Calculated properties

- Zn₂K₂Te₂S [C2/m]: r²SCAN+rVV10 energy separation between the two highest valence bands 0.15 eV
- MgGaBi2 [P4/mmm]: r²SCAN+rVV10 λ at the reflectance dip 560 nm, dip reflectivity R_dip 62 %
- tetradymite-type Bi₂Te₂Se [R3̄m], Se-on-Bi antisite (Se_Bi): r²SCAN+rVV10 with HSE06 band edges unpaired electron number in the q = +1 state 0.00, unpaired electron number in the q = 0 state 1, unpaired electron number in the q = -1 state 0.00
- Pt6GeSi2 [Cmmm]: PET-OMAD-S (machine-learned potential) Voigt–Reuss–Hill shear modulus 56.69 GPa, VRH Young's modulus 155.9 GPa, maximum zone-centre vibrational frequency of the computational cell 399.6 cm^-1, energy relative to the ordered Fmmm structure -4.575 meV/atom, ν (Hill average) 0.375, longitudinal acoustic velocity (polycrystalline average) 4.307 km s⁻¹
- calcium manganese silicide (CaMn₂Si₂) [I4/mmm], double counting: fixed, kelvin: 600: r²SCAN+DMFT at 600 K with a fixed double counting magnetic-ion PDOS normalized to the total DOS at the poorer DMFT gap edge (0 when the gap is absent or determined by a wide band) 0.00 %
- Ni₂GdB₂C [I4/mmm]: r2SCAN net spin moment 1.21 Bohr magnetons per atom; vs expt.: saturation moment per atom = 1.2 μB (single crystal, in a saturating field, 1.5 K, extraction magnetometry)
- ordered LaTe₀.₇₅S₀.₂₅ [R3̄m], neutral vacancy on the S sublattice (V_S), 32-atom host supercell: HSE06 DOS within ~0.4 eV of E_F 0.521 states/eV per atom
- Hf4BCS2 [P2/m]: r2SCAN real part of the dielectric constant at a wavelength of 633 nm 5.6, optical dielectric constant (imaginary part, 633 nm) 4.6